Ba(N3)Cl in I-4m2 / DFT (r2SCAN) / V/N 23 Å³/atom
Cs2LiLaI6 in No. 164 / r²SCAN+rVV10 / V/N 44 Å³/atom
CeCo2As2 in No. 139 / DFT (r2SCAN) / V/N 17 Å³/atom
BiSb3 in R3m / DFT (PBEsol) / V/N 31 Å³/atom
HgNiMn2Se4 in Pmn21 / DFT (r2SCAN) / V/N 25 Å³/atom
BeP2O6 in No. 88 / r²SCAN+rVV10 / V/N 14 Å³/atom [experiment: BeP2O6 (P21/c): volume = 11.51 Å³/atom (diffraction)]
CaCdO2 in I41/amd / hybrid DFT (HSE06) / V/N 13 Å³/atom
LiBH4 in No. 9, NM calculation / DFT (r2SCAN) / V/N 8 Å³/atom